First-principles data

ordered Mg0.5Zn0.5 (Pmma)
functional: GGA-PBEsol
transverse sound velocity v_t of the polycrystalline aggregate: 2.102 km/s
Debye temperature from elastic constants: 272.8 K

titanium trialuminide (Cmmm)
functional: GGA-PBEsol
transverse sound velocity v_t of the polycrystalline aggregate: 4.200 km/s
Debye temperature from elastic constants: 552.8 K
experiment: TiAl3 (I4/mmm): Debye temperature 681 K (single crystal, 295 K, from elastic constants, ultrasonic velocities)

TaMo (Cmmm)
functional: GGA-PBEsol
transverse sound velocity v_t of the polycrystalline aggregate: 2.478 km/s
Debye temperature from elastic constants: 326.4 K

rhombohedral aluminium carbide, -0.5% biaxial strain parallel to (0001)
functional: GGA-PBEsol
transverse sound velocity v_t of the polycrystalline aggregate: 6.206 km/s
Debye temperature from elastic constants: 909.4 K